When TiCuIrAl (F-43m) is calculated with PET-OMAD-S (machine-learned potential), the lowest optical phonon at the zone centre (negative if imaginary) is 107.1 cm⁻¹, the mean linear thermal expansion coefficient at 300 K is 11.79 10⁻⁶/K, the mean Grüneisen parameter at 300 K is 2.274, the heat capacity at constant pressure at 300 K is 94.20 J/(mol K) and the entropy at 298.15 K is 130.00 J/(mol K). We ran PET-OMAD-S (machine-learned potential) on BaCd2Sb2 (P-3m1) and found that its lowest optical phonon at the zone centre (negative if imaginary) is 37.90 cm⁻¹, its mean linear thermal expansion coefficient at 300 K is 9.073 10⁻⁶/K, its mean Grüneisen parameter at 300 K is 0.831, its heat capacity at constant pressure at 300 K is 123.30 J/(mol K) and its entropy at 298.15 K is 248.40 J/(mol K). Experimentally, ZnSe (F-43m) has a linear thermal expansion coefficient of 7.7 10⁻⁶/K (Kodak Irtran 4), a linear thermal expansion coefficient of 7.1 10⁻⁶/K (273 K), a linear thermal expansion coefficient of 7.6 10⁻⁶/K (300 K) and a Grüneisen parameter of 0.75 (high-temperature value, thermal expansion). Experimentally, ZnSe (sphalerite, F-43m) has a heat capacity of 49 J/(mol K). When 2H-ZnSe is calculated with PET-OMAD-S (machine-learned potential), the lowest optical phonon at the zone centre (negative if imaginary) is 54.04 cm⁻¹, the mean linear thermal expansion coefficient at 300 K is 8.947 10⁻⁶/K, the thermal expansion coefficient across the c axis at 300 K is 9.055 10⁻⁶/K, the thermal expansion coefficient along the c axis at 300 K is 8.730 10⁻⁶/K, the mean Grüneisen parameter at 300 K is 0.972 and the heat capacity at constant pressure at 300 K is 47.70 J/(mol K). We ran GGA-PBEsol on TaMo₂ (I4/mmm) and found that its lowest optical phonon at the zone centre (negative if imaginary) is 168.2 cm⁻¹, its mean linear thermal expansion coefficient at 300 K is 4.842 10⁻⁶/K, its thermal expansion coefficient across the c axis at 300 K is 4.758 10⁻⁶/K, its thermal expansion coefficient along the c axis at 300 K is 5.008 10⁻⁶/K, its mean Grüneisen parameter at 300 K is 1.548 and its heat capacity at constant pressure at 300 K is 71.13 J/(mol K). When L21 YPd₂In is calculated with GGA-PBEsol, the lowest optical phonon at the zone centre (negative if imaginary) is 80.92 cm⁻¹, the mean linear thermal expansion coefficient at 300 K is 15.33 10⁻⁶/K, the mean Grüneisen parameter at 300 K is 2.503, the heat capacity at constant pressure at 300 K is 102.04 J/(mol K) and the entropy at 298.15 K is 175.04 J/(mol K). When ZnS (P63mc) is measured, the linear thermal expansion coefficient is 6.2 10⁻⁶/K (wurtzite 2H, 298 K, average coefficient). When ZnS (phase not stated) is measured, the Grüneisen parameter is 0.75 (high-temperature value, thermal expansion) and the heat capacity is 45.8 J/(mol K). When wurtzite ZnS is calculated with PET-OMAD-S (machine-learned potential), the lowest optical phonon at the zone centre (negative if imaginary) is 71.17 cm⁻¹, the mean linear thermal expansion coefficient at 300 K is 8.532 10⁻⁶/K, the thermal expansion coefficient across the c axis at 300 K is 8.806 10⁻⁶/K, the thermal expansion coefficient along the c axis at 300 K is 7.984 10⁻⁶/K, the mean Grüneisen parameter at 300 K is 0.987 and the heat capacity at constant pressure at 300 K is 45.34 J/(mol K). When L12 ScGa₃ (Pm-3m) is calculated with GGA-PBEsol, the lowest optical phonon at the zone centre (negative if imaginary) is 134.4 cm⁻¹, the mean linear thermal expansion coefficient at 300 K is 17.88 10⁻⁶/K, the mean Grüneisen parameter at 300 K is 1.862, the heat capacity at constant pressure at 300 K is 98.80 J/(mol K) and the entropy at 298.15 K is 140.40 J/(mol K). We ran GGA-PBEsol on SrPb (Cmcm) and found that its lowest optical phonon at the zone centre (negative if imaginary) is 36.70 cm⁻¹, its mean linear thermal expansion coefficient at 300 K is 18.04 10⁻⁶/K, its mean Grüneisen parameter at 300 K is 1.453, its heat capacity at constant pressure at 300 K is 51.04 J/(mol K) and its entropy at 298.15 K is 103.12 J/(mol K). We ran PET-OMAD-S (machine-learned potential) on SrZn2N2 (P-3m1) and found that its lowest optical phonon at the zone centre (negative if imaginary) is 130.9 cm⁻¹, its mean linear thermal expansion coefficient at 300 K is 10.10 10⁻⁶/K, its thermal expansion coefficient across the c axis at 300 K is 9.571 10⁻⁶/K, its thermal expansion coefficient along the c axis at 300 K is 11.16 10⁻⁶/K, its mean Grüneisen parameter at 300 K is 1.348 and its heat capacity at constant pressure at 300 K is 108.60 J/(mol K). We ran PET-OMAD-S (machine-learned potential) on half-Heusler HfPdSn and found that its lowest optical phonon at the zone centre (negative if imaginary) is 149.3 cm⁻¹, its mean linear thermal expansion coefficient at 300 K is 7.769 10⁻⁶/K, its mean Grüneisen parameter at 300 K is 1.579, its heat capacity at constant pressure at 300 K is 72.75 J/(mol K) and its entropy at 298.15 K is 112.86 J/(mol K). When CdZn₂Se₃ (I-4m2) is calculated with PET-OMAD-S (machine-learned potential), the lowest optical phonon at the zone centre (negative if imaginary) is 48.31 cm⁻¹, the mean linear thermal expansion coefficient at 300 K is 7.551 10⁻⁶/K, the mean Grüneisen parameter at 300 K is 0.799, the heat capacity at constant pressure at 300 K is 143.76 J/(mol K) and the entropy at 298.15 K is 232.62 J/(mol K). Experimentally, ZnTe (F-43m) has a linear thermal expansion coefficient of 8.2 10⁻⁶/K (300 K). Experimentally, ZnTe (cubic, F-43m) has a heat capacity of 51 J/(mol K) (300 K). Experimentally, ZnTe (sphalerite, F-43m) has a linear thermal expansion coefficient of 8.19 10⁻⁶/K (300 K). Experimentally, ZnTe (zincblende, F-43m) has a Grüneisen parameter of 0.07 (low-temperature limit, from thermal expansion). When hexagonal ZnTe (P6₃mc) is calculated with GGA-PBEsol, the lowest optical phonon at the zone centre (negative if imaginary) is 44.24 cm⁻¹, the mean linear thermal expansion coefficient at 300 K is 7.951 10⁻⁶/K, the thermal expansion coefficient across the c axis at 300 K is 7.857 10⁻⁶/K, the thermal expansion coefficient along the c axis at 300 K is 8.140 10⁻⁶/K, the mean Grüneisen parameter at 300 K is 0.838 and the heat capacity at constant pressure at 300 K is 48.36 J/(mol K). We ran GGA-PBEsol on antiperovskite Ca₃NBi (Pm-3m) and found that its lowest optical phonon at the zone centre (negative if imaginary) is 101.1 cm⁻¹, its mean linear thermal expansion coefficient at 300 K is 13.14 10⁻⁶/K, its mean Grüneisen parameter at 300 K is 1.400, its heat capacity at constant pressure at 300 K is 116.00 J/(mol K) and its entropy at 298.15 K is 158.95 J/(mol K). When SnGe (P-3m1) is calculated with GGA-PBEsol, the lowest optical phonon at the zone centre (negative if imaginary) is 26.84 cm⁻¹, the mean linear thermal expansion coefficient at 300 K is 3.990 10⁻⁶/K, the mean Grüneisen parameter at 300 K is 0.420, the heat capacity at constant pressure at 300 K is 48.12 J/(mol K) and the entropy at 298.15 K is 80.64 J/(mol K). As measured, Ge (Fd-3m) at ambient pressure has a linear thermal expansion coefficient of 5.7 10⁻⁶/K (300 K), a linear thermal expansion coefficient of 5.75 10⁻⁶/K (300 K, handbook value) and a Grüneisen parameter of 0.8 (thermal Grüneisen parameter). As measured, Ge (diamond (A4), Fd-3m) at ambient pressure has a linear thermal expansion coefficient of 6 10⁻⁶/K (mean value). As measured, Ge (diamond cubic, Fd-3m) at ambient pressure has a heat capacity of 24 J/(mol K). We ran PET-OMAD-S (machine-learned potential) on hexagonal-diamond Ge (at 1.5 GPa) and found that its lowest optical phonon at the zone centre (negative if imaginary) is 56.88 cm⁻¹, its mean linear thermal expansion coefficient at 300 K is 4.737 10⁻⁶/K, its thermal expansion coefficient across the c axis at 300 K is 6.001 10⁻⁶/K, its thermal expansion coefficient along the c axis at 300 K is 2.209 10⁻⁶/K, its mean Grüneisen parameter at 300 K is 0.615 and its heat capacity at constant pressure at 300 K is 23.15 J/(mol K). When RhCuAl₂ (P4/mmm) is calculated with GGA-PBEsol, the lowest optical phonon at the zone centre (negative if imaginary) is 134.7 cm⁻¹, the mean linear thermal expansion coefficient at 300 K is 12.43 10⁻⁶/K, the mean Grüneisen parameter at 300 K is 2.134, the heat capacity at constant pressure at 300 K is 93.44 J/(mol K) and the entropy at 298.15 K is 113.20 J/(mol K). Experiment gives CuAlO2 (delafossite, R-3m) at ambient pressure a linear thermal expansion coefficient of 4.1 10⁻⁶/K (along c, 298 to 1273 K) and a linear thermal expansion coefficient of 11 10⁻⁶/K (along a). When delafossite CuAlO₂ (R-3m) (at 6 GPa) is calculated with GGA-PBEsol, the lowest optical phonon at the zone centre (negative if imaginary) is 150.3 cm⁻¹, the mean linear thermal expansion coefficient at 300 K is 5.665 10⁻⁶/K, the thermal expansion coefficient across the c axis at 300 K is 8.123 10⁻⁶/K, the thermal expansion coefficient along the c axis at 300 K is 0.749 10⁻⁶/K, the mean Grüneisen parameter at 300 K is 1.125 and the heat capacity at constant pressure at 300 K is 69.56 J/(mol K). In experiments on LuVO4 (zircon, I41/amd) at ambient pressure, the linear thermal expansion coefficient is 6.34 10⁻⁶/K (298 to 1273 K, average over axes, high-temperature XRD). When zircon LuVO₄ (at 6 GPa) is calculated with PET-OMAD-S (machine-learned potential), the lowest optical phonon at the zone centre (negative if imaginary) is 74.71 cm⁻¹, the mean linear thermal expansion coefficient at 300 K is 12.33 10⁻⁶/K, the mean Grüneisen parameter at 300 K is 2.452, the heat capacity at constant pressure at 300 K is 116.70 J/(mol K) and the entropy at 298.15 K is 130.68 J/(mol K). When half-Heusler TiNiGe (F-43m) is calculated with GGA-PBEsol, the lowest optical phonon at the zone centre (negative if imaginary) is 245.9 cm⁻¹, the mean electronic relative permittivity is 21.69, the mean linear thermal expansion coefficient at 300 K is 7.988 10⁻⁶/K, the mean Grüneisen parameter at 300 K is 1.498, the heat capacity at constant pressure at 300 K is 68.31 J/(mol K) and the entropy at 298.15 K is 76.38 J/(mol K). Measurements on ZrO2 (P21/c) find a linear thermal expansion coefficient of 8 10⁻⁶/K (monoclinic, approximate), a heat capacity of 13.43 cal/(mol K) (monoclinic, 298 K) and a standard entropy of 50.36 J/(mol K) (baddeleyite, 298.15 K). When monoclinic ZrO₂ (P2₁/c) is calculated with GGA-PBEsol, the lowest optical phonon at the zone centre (negative if imaginary) is 106.3 cm⁻¹, the mean linear thermal expansion coefficient at 300 K is 5.613 10⁻⁶/K, the mean Grüneisen parameter at 300 K is 1.067, the heat capacity at constant pressure at 300 K is 56.91 J/(mol K) and the entropy at 298.15 K is 50.25 J/(mol K). When Ga₂AlSb₃ (P3m1) is calculated with PET-OMAD-S (machine-learned potential), the lowest optical phonon at the zone centre (negative if imaginary) is 40.67 cm⁻¹, the mean linear thermal expansion coefficient at 300 K is 5.969 10⁻⁶/K, the thermal expansion coefficient across the c axis at 300 K is 6.468 10⁻⁶/K, the thermal expansion coefficient along the c axis at 300 K is 4.973 10⁻⁶/K, the mean Grüneisen parameter at 300 K is 0.638 and the heat capacity at constant pressure at 300 K is 141.36 J/(mol K). We ran PET-OMAD-S (machine-learned potential) on half-Heusler LiZnAs and found that its lowest optical phonon at the zone centre (negative if imaginary) is 183.0 cm⁻¹, its mean linear thermal expansion coefficient at 300 K is 17.45 10⁻⁶/K, its mean Grüneisen parameter at 300 K is 1.371, its heat capacity at constant pressure at 300 K is 69.48 J/(mol K) and its entropy at 298.15 K is 90.12 J/(mol K). In the lab, LiHF2 (R-3m) shows a heat capacity of 16.77 cal/(mol K) (298 K). When LiHF2 (R-3m) is calculated with GGA-PBEsol, the lowest optical phonon at the zone centre (negative if imaginary) is 158.9 cm⁻¹, the mean linear thermal expansion coefficient at 300 K is 33.98 10⁻⁶/K, the thermal expansion coefficient across the c axis at 300 K is 45.80 10⁻⁶/K, the thermal expansion coefficient along the c axis at 300 K is 10.34 10⁻⁶/K, the mean Grüneisen parameter at 300 K is 1.493 and the heat capacity at constant pressure at 300 K is 67.28 J/(mol K). When HgAl₂Te₄ (I-4) is calculated with PET-OMAD-S (machine-learned potential), the lowest optical phonon at the zone centre (negative if imaginary) is 40.25 cm⁻¹, the mean linear thermal expansion coefficient at 300 K is 6.491 10⁻⁶/K, the mean Grüneisen parameter at 300 K is 0.451, the heat capacity at constant pressure at 300 K is 165.34 J/(mol K) and the entropy at 298.15 K is 295.82 J/(mol K). When PbSnTe₂ (R-3m) is calculated with GGA-PBEsol, the lowest optical phonon at the zone centre (negative if imaginary) is 36.05 cm⁻¹, the mean linear thermal expansion coefficient at 300 K is 18.62 10⁻⁶/K, the thermal expansion coefficient across the c axis at 300 K is 19.77 10⁻⁶/K, the thermal expansion coefficient along the c axis at 300 K is 16.31 10⁻⁶/K, the mean Grüneisen parameter at 300 K is 2.024 and the heat capacity at constant pressure at 300 K is 101.96 J/(mol K). When TiPtSi (F-43m) is calculated with PET-OMAD-S (machine-learned potential), the lowest optical phonon at the zone centre (negative if imaginary) is 254.2 cm⁻¹, the mean linear thermal expansion coefficient at 300 K is 6.421 10⁻⁶/K, the mean Grüneisen parameter at 300 K is 1.519, the heat capacity at constant pressure at 300 K is 67.17 J/(mol K) and the entropy at 298.15 K is 80.10 J/(mol K). We ran PET-OMAD-S (machine-learned potential) on Y₃GaN₄ (P-4m2) and found that its lowest optical phonon at the zone centre (negative if imaginary) is 90.58 cm⁻¹, its mean linear thermal expansion coefficient at 300 K is 2.483 10⁻⁶/K, its mean Grüneisen parameter at 300 K is 0.420, its heat capacity at constant pressure at 300 K is 159.76 J/(mol K) and its entropy at 298.15 K is 172.64 J/(mol K). We ran GGA-PBEsol on half-Heusler TiCoSb (F-43m) and found that its lowest optical phonon at the zone centre (negative if imaginary) is 238.3 cm⁻¹, its mean linear thermal expansion coefficient at 300 K is 7.689 10⁻⁶/K, its mean Grüneisen parameter at 300 K is 1.574, its heat capacity at constant pressure at 300 K is 68.97 J/(mol K) and its entropy at 298.15 K is 81.84 J/(mol K). We ran GGA-PBEsol on Ca3Bi2 (P-3m1) and found that its lowest optical phonon at the zone centre (negative if imaginary) is 60.72 cm⁻¹, its mean linear thermal expansion coefficient at 300 K is 19.69 10⁻⁶/K, its mean Grüneisen parameter at 300 K is 1.538, its heat capacity at constant pressure at 300 K is 124.40 J/(mol K) and its entropy at 298.15 K is 219.05 J/(mol K). We ran PET-OMAD-S (machine-learned potential) on In₃NAs₂ (I-4m2) and found that its lowest optical phonon at the zone centre (negative if imaginary) is 42.29 cm⁻¹, its mean linear thermal expansion coefficient at 300 K is 6.649 10⁻⁶/K, its mean Grüneisen parameter at 300 K is 0.869, its heat capacity at constant pressure at 300 K is 138.12 J/(mol K) and its entropy at 298.15 K is 207.48 J/(mol K). When half-Heusler ScNiSb (F-43m) is calculated with PET-OMAD-S (machine-learned potential), the lowest optical phonon at the zone centre (negative if imaginary) is 195.0 cm⁻¹, the mean linear thermal expansion coefficient at 300 K is 10.75 10⁻⁶/K, the mean Grüneisen parameter at 300 K is 1.636, the heat capacity at constant pressure at 300 K is 71.07 J/(mol K) and the entropy at 298.15 K is 92.55 J/(mol K). When NaYS2 (R-3m) is calculated with PET-OMAD-S (machine-learned potential), the lowest optical phonon at the zone centre (negative if imaginary) is 125.5 cm⁻¹, the mean linear thermal expansion coefficient at 300 K is 23.99 10⁻⁶/K, the thermal expansion coefficient across the c axis at 300 K is 10.04 10⁻⁶/K, the thermal expansion coefficient along the c axis at 300 K is 51.89 10⁻⁶/K, the mean Grüneisen parameter at 300 K is 1.966 and the heat capacity at constant pressure at 300 K is 96.96 J/(mol K).